Computed values

| Formula | Symmetry | System | Method | Remark | Result | measured |
|---|---|---|---|---|---|---|
| (010)-oriented TaMnCa₂O₆ surface | P2₁/m | outermost layer 2 O, subsurface MnTa, from the bulk band edges | r2SCAN+U | - | surface ionization energy 5.32 eV | - |
| CaPtF6 | R-3 | (01-12) surface, ending in F over 2 F, from the bulk band edges | DFT-HSE06 | - | surface ionization energy 9.68 eV | - |
| (001)-oriented CaSe₂O₅ surface | Pbca | - | DFT-r2SCAN | - | surface ionization energy 6.63 eV | - |
| Ba5Nb2O10 | Cmc21 | (010) surface, ending in O over 2 Ba and O, from the bulk band edges | DFT-r2SCAN | - | surface ionization energy 3.70 eV | - |
| (010)-oriented GaCd₂AgSe₂S₂ surface | Cm | outermost layer GaCd2AgSe2S2, subsurface GaCd2AgSe2S2, from the bulk band edges | r2SCAN+rVV10 | - | surface ionization energy 5.57 eV | - |
| (001)-oriented ordered Mg₀.₅Cd₀.₅SiP₂ surface | I4̄ | outermost layer half a layer of CdSi, subsurface 2 P, from the bulk band edges | DFT-HSE06 | - | surface ionization energy 5.41 eV | - |
| (0001)-oriented 12R-AlNaCs₂F₆ surface | - | outermost layer half a layer of Na, subsurface CsF₃, from the bulk band edges | DFT-HSE06 | - | surface ionization energy 6.73 eV | - |
| (0001)-oriented Sb₂Se₂S surface | R3̄m | outermost layer Se, subsurface Sb, from the bulk band edges | DFT-HSE06 | - | surface ionization energy 5.18 eV | - |
| (110)-oriented Ag₂SbBS₄ surface | Pmn2₁ | outermost layer Sb, subsurface S, from the bulk band edges | DFT-HSE06 | - | surface ionization energy 5.66 eV | - |
| (111)-oriented vacancy-ordered double perovskite PdRb₂I₆ surface | - | 19.1 Å film | LAK | - | surface ionization energy 5.71 eV | - |
| ZnV2O6 | Pbcn | (310) surface, ending in 3 O over ZnV2, from the bulk band edges | DFT-HSE06 | - | surface ionization energy 9.34 eV | - |
| (112̄0)-oriented wurtzite MnS surface | - | outermost layer MnS, subsurface MnS, from the bulk band edges | DFT-HSE06 | - | surface ionization energy 6.91 eV | - |
| (001)-oriented BeP₂ surface | P2₁/c | 6.9 Å film | DFT-HSE06 | - | surface ionization energy 5.53 eV | - |
| BaBi2O6 | Fddd | (011) surface, ending in O over O and Bi, from the bulk band edges | DFT-r2SCAN | - | surface ionization energy 7.33 eV | - |
| (001)-oriented Ga₂SrSe₄ surface | Cccm | outermost layer half a layer of Sr, subsurface Se, from the bulk band edges | r2SCAN+rVV10 | - | surface ionization energy 4.46 eV | - |
| (010)-oriented CaKBrI₂ surface | P2₁/m | 9.2 Å film | DFT-r2SCAN | - | surface ionization energy 6.39 eV | - |
| (001)-oriented barite-type BaSeO₄ surface | - | outermost layer O, subsurface O and Ba, from the bulk band edges | DFT-HSE06 | - | surface ionization energy 8.49 eV | - |
| InSiTe₃ | - | v_{Te}⁰ in a sheet, 30-atom cell | DFT-HSE06 | doubtful: the step to a band edge, which was taken from another method's bands, may not hold here | ionization energy 5.63 eV | - |
| ZrTaN3 | Ibca | (111) surface | DFT-r2SCAN | - | surface ionization energy 5.48 eV | - |
| (0001)-oriented Ba₃Si₆O₁₂N₂ surface | P3̄ | outermost layer half a layer of Ba, subsurface Ba and 3 O, from the bulk band edges | DFT-HSE06 | - | surface ionization energy 5.19 eV | - |
| PrSiP3 | Pna21 | (100) surface, ending in 2 P over Si, from the bulk band edges | DFT-HSE06 | 4f levels left out | surface ionization energy 4.90 eV | - |
| (101̄4)-oriented SrNiSe₂O₈ surface | R3̄ | outermost layer O, subsurface O and O, from the bulk band edges | r2SCAN+U | - | surface ionization energy 8.00 eV | - |
| clinopyroxene ZnSiO3 | C2/c | (100) surface, ending in half a plane of Zn over 2 O, from the bulk band edges | DFT-r2SCAN | - | surface ionization energy 6.50 eV | - |
| (010)-oriented AuGdBaSe₃ surface | Cmcm | outermost layer half a layer of Ba, subsurface 2 Se, from the bulk band edges | r2SCAN+rVV10 | - | surface ionization energy 2.68 eV | - |
| (211)-oriented B3 BeSe surface | - | outermost layer half a layer of BeSe, subsurface BeSe, from the bulk band edges | DFT-r2SCAN | - | surface ionization energy 5.89 eV | - |
| Zn2Si2As3P | C2 | (11-1) surface, ending in ZnSiAsP over SiAs, from the bulk band edges | DFT-HSE06 | - | surface ionization energy 5.53 eV | - |
| (110)-oriented TiAg₂O₃ surface | C2/c | outermost layer half a layer of Ag, subsurface O, from the bulk band edges | DFT-HSE06 | - | surface ionization energy 6.19 eV | - |
| ordered ZrS₁.₅Se₀.₅ | C2/m | ultrathin sheet, 1 layer | rVV10 | - | surface ionization energy 6.22 eV | ZrS1.5Se0.5 (alloy, P-3m1): surface ionisation energy 6.74 eV ((001) face, photoemission threshold) |
| CaZrSiO5 | C2/c | (110) surface, ending in O over CaSiO, O and O, from the bulk band edges | DFT-r2SCAN | - | surface ionization energy 7.04 eV | - |
| berthierite (FeSb₂S₄) | - | (103) surface, outermost layer S, subsurface Fe₂SbS, from the bulk band edges | DFT-r2SCAN | - | surface ionization energy 4.84 eV | - |
| SmSF | P4/nmm | (001) surface, ending in S over Sm, from the bulk band edges | DFT-r2SCAN | 4f levels left out | surface ionization energy 6.77 eV | - |
| SrZrSi2O7 | P21/c | (100) surface | DFT-r2SCAN | - | surface ionization energy 6.77 eV | - |